DFT results

crystal  space group  system  method  remark  result  measured
MgPb3S3Se  R3m  -  PET-MAD-S 1.6 (machine-learned potential)  -  elastic stiffness c44 40.31 GPa; Poisson's ratio (Hill) 0.294; longitudinal wave speed c_L in a polycrystal 3.743 km s⁻¹; transverse elastic wave velocity in the polycrystal 2.022 km s⁻¹; θ_D^el 229.7 K  -
brannerite-type ZnV2O6  C2/m  +3% biaxial strain in the (010) plane  r2SCAN  doubtful  cell length c 6.772 Å; minimum first-shell distance around O 1.672 Å  ZnV2O6 (C2/m): a = 9.245, b = 3.528, c = 6.573 Å (powder XRD, on the paper's own axes)
Hg4SSe3  P3m1  -  PBEsol  -  calculated bandgap 0.00 eV  -
AuSiAs  C2  -  r2SCAN  -  V_zz at the Si nucleus 2.60 ×10²¹ V/m²; η of the EFG at Si 0.11; V_zz at the As nucleus 12.5 ×10²¹ V/m²; η of the EFG at As 0.14; absolute value of eQV_zz/h at the arsenic nucleus 94.3 MHz; As NQR frequency ν_NQR (highest line) 47.3 MHz  -
AgAl4  R-3m  -  r2SCAN  -  transport spin polarisation P_t (negative for minority spin) 0.00 %; lowest plasma frequency ω_p along any direction 8.20 eV; plasma frequency maximized over polarization directions 8.48 eV; bulk resistivity times mean free path, ρ_0λ 9.1 10⁻¹⁶ Ω m²; best-axis ρλ product 8.6 10⁻¹⁶ Ω m²; (ρλ)_max (worst axis) 9.3 10⁻¹⁶ Ω m²  -
TiCoRuZn  F-43m  -  r2SCAN  -  d_NN(Co–Zn) 2.57 Å; d_NN(Ti–Co) 2.57 Å; d_NN(Ti–Ru) 2.57 Å  -
Pt2Sn  I4/mmm  -  rev-vdW-DF2  -  mean atomic volume 19.5 Å³ per atom  -
Y10In3Sn3  P-62m  -  r2SCAN  -  calculated band gap including spin-orbit coupling 0.00 eV  -
Mn2IrN  P-6m2  -  r2SCAN  -  volume scaling exponent of the magnetic moment 1.13; incompressibility K 186 GPa  -
In6S7  P21/m  -  r2SCAN  -  density ρ 4.98 g/cm3; energy above the convex hull of competing phases 23 meV/atom; cohesive energy 3.40 eV per atom  -
Y4CTeSe2  P2/m  -  r2SCAN  -  free-carrier plasma energy without interband screening 2.88 eV; smallest eigenvalue of the unscreened plasma frequency tensor 2.19 eV; lowest plasmon energy 16.25 eV; total solar absorptance of an opaque surface 65 %; daylight transmission at 10 nm thickness 52 %; width of the hyperbolic region 0.00 eV  -
C15H14CuIN6O2  P-1  -  r2SCAN+rVV10  -  electron effective mass m* along a direction tilted 12° from the reciprocal axis a* 5.1 m_0; effective electron mass at 14° to the [011] direction 12 m_0; effective electron mass at 10° to the [01−1] direction 28 m_0  -
Rb3VO4  P-43m  -  PBEsol  -  ε(0) 6.3  -
SrLaPt8B2  P6/mmm  -  r2SCAN  -  number of 5d electrons per lanthanum atom in filled states 2.0; mean energy of the filled lanthanum 5d states measured from the Fermi level -4.04 eV; number of 4f electrons per lanthanum atom in filled states 0.2; mean energy of the filled lanthanum 4f states measured from the Fermi level -3.03 eV; number of 5d electrons per platinum atom in filled states 9.0; mean energy of the filled platinum 5d states measured from the Fermi level -3.41 eV  -
FrLiAt2  P4/nmm  -  r2SCAN+rVV10  -  avg. Bader charge (Fr) 0.81 e; avg. Bader charge (Li) 0.89 e; avg. Bader charge (At) -0.85 e  -
CdBr2(0001) [P6_3mc] [4H polytype]/InP(111)B [F-43m] heterojunction  -  -  r2SCAN+rVV10 with HSE06 band edges  -  valence band offset (film relative to the substrate) -3.13 eV; conduction band offset (film relative to the substrate) -0.628 eV  -
Cd3AsCl3  Pnma  -  r2SCAN+rVV10  -  E_hull 11 meV/atom; cohesive energy 2.53 eV per atom; density ρ 4.61 g/cm3  -
C2H7N4NaO2(110) slab  Pnma  H (out of H4N4) termination above H (out of NaCHO2), C (out of CHN2), a half layer of H, HN2 (out of CHN2), NaCO2 (out of NaCHO2), H, H3N4 (out of H4N4) and H, from the bulk band edges  r2SCAN+rVV10  -  conduction band minimum below the vacuum level 1.43 eV  -
Li3PS3  R3m  -  SevenNet-l3i5 (machine-learned potential)  -  bulk modulus K 24 GPa  -
ZnCrSF5  P1  -  r2SCAN+U  -  ΔE_f -2.32 eV per atom  -
Yb2CdSb2  Cmc2_1  -  HSE06  -  calculated bandgap 0.00 eV  -
Nb14VGa  P4/mmm  -  r2SCAN  -  ⟨V_Bader⟩(Nb) 17.8 Å³; ⟨V_Bader⟩(V) 13.7 Å³; ⟨V_Bader⟩(Ga) 18.7 Å³  -
SrIn2P2  P21/m  -  r2SCAN+rVV10 shifted to the HSE06 gap  -  refractive index for 589 nm light polarised parallel to the b-axis 3.82; n(589 nm) at 13° from the a axis 3.98; refractive index (589 nm, 18° from c) 3.98  -
Sc3Rh5B2  P4/mbm  -  r2SCAN  -  d_NN(Rh–B) 2.18 Å; d_NN(Sc–Rh) 2.70 Å; d_NN(Sc–B) 2.71 Å  -
K3P  P6_3/mmc  -  PBEsol  -  lowest q = 0 optical phonon frequency ν_opt (minus sign if imaginary) 59.42 cm⁻¹  -
K2Sr3Si3O10  C2/c  -  HSE06  -  calculated minimum direct energy gap 6.33 eV; calculated band gap including spin-orbit coupling 6.33 eV  -
vertical WSSe/GaTe heterostructure of monolayers  -  -  r2SCAN+rVV10  -  interlayer binding energy 14.51 meV/Å²; interlayer distance 3.735 Å; interfacial dipole shift 0.008 eV  -
Mg30MnFeO32  P4/mmm  -  r2SCAN+U  -  electron DOS mass m_de 3.5 m_0; effective DOS N_c (T = 300 K) 1.6e+20 cm⁻³; energy separation to the next conduction band of the same spin 0.00 eV; opposite-spin CB edge relative to the overall CB minimum 0.03 eV; hole density-of-states effective mass 13 m_0; effective density of states in the valence band at 300 K 1.2e+21 cm⁻³  -
MnZn4  Im-3m  -  MVS  not the ground state  net magnetic moment μ 0.00 Bohr magnetons per atom  -
Cd4S3Se(010) slab  C2/m  7.7 Å film  HSE06  doubtful: it includes the strain energy of another functional's geometry  surface energy 0.54 J/m²  -
Y3Mg2Os  Cmmm  -  r2SCAN  -  mean atomic volume 24.9 Å³ per atom  -
PtGa2 on Ge(001)  -  -  r2SCAN with HSE06 band edges  this method failed its lab check  n-type barrier height 0.70 eV; p-type barrier height -0.05 eV  -